* trigonal TiTaN (P3m1): DFT (PBEsol) density of states within about 0.2 eV of the Fermi level 0.268 states/eV per atom, mean Fermi velocity 3.766 10⁵ m/s, shear modulus (Hill average) 131.0 GPa, Young's modulus (Hill average) 333.9 GPa, elastic constant C11 453.6 GPa, elastic constant C12 154.8 GPa
* monoclinic CsSb₂ (C2/m): r2SCAN+rVV10 density 4.84 g/cm³, energy above competing phases -17 meV/atom, cohesive energy 2.57 eV/atom
* trigonal CrMnSi (P3m1): DFT (PBEsol) volume 10.8 Å³/atom
* rhombohedral Sr₂NCl (R3̄m): DFT (PBEsol) computed smallest direct gap 1.784 eV
* ZrTiAs (I4/mmm): DFT (r2SCAN) phonon-limited resistivity at 300 K along the best direction 15.22 μΩ cm
* CuAlO2 (Fd-3m): hybrid DFT (HSE06) computed least direct gap 1.74 eV
* orthorhombic RbGaH₂ (Cmcm): DFT (r2SCAN) density 3.26 g/cm³
* rhombohedral Co₂(OH)₃Br (R3̄m): PBEsol+DMFT at 600 K, paramagnetic largest instantaneous local moment along one axis by DMFT 2.90 μB, paramagnet's largest lasting local moment along one axis by DMFT 2.9 μB, gap of the paramagnet by DMFT 4.2 eV
* WZ AlAs: DFT (PBEsol) electron effective mass 0.30 m_e [observed: AlAs (F-43m): electron mass = 0.71 m_e (density-of-states, X minimum)]
* tetragonal MgZnO₂ (P4/mmm), -1.2% biaxial strain parallel to (001): DFT (PBEsol) computed band gap 1.72 eV [observed: MgZnO2 (alloy, P63mc): band gap = 4.5 eV (film)]
* tetragonal BaMo₂N₄ (I4̄), element: Ba: DFT (r2SCAN) mean binding energy of Ba in the voids 1.27 eV per atom, swelling on filling with Ba 0.4 %, Ba atoms taken up per formula unit 1, energy above rivals once filled with Ba 193 meV per atom
* hexagonal ZrP (P6₃/mmc): DFT (r2SCAN) width of the hyperbolic range of photon energy 0.00 eV, chroma C* 10, lightness L* 76, redness a* 0.00, yellowness b* 10, least plasma energy over polarisations 2.49 eV